First-principles data

VO(AsO4) [Cc] by r²SCAN → volume 12.5 Å³ per atom; vs observed: VO(AsO4) (P21/c): volume = 11.92 Å³/atom (298 K, diffraction)
AlInP2(001) [zincblende (100)] with a KMgF3(100) overlayer by r2SCAN+rVV10 → work of separation 0.71 J/m², shortest distance across 2.24 Å, interface dipole -0.02 eV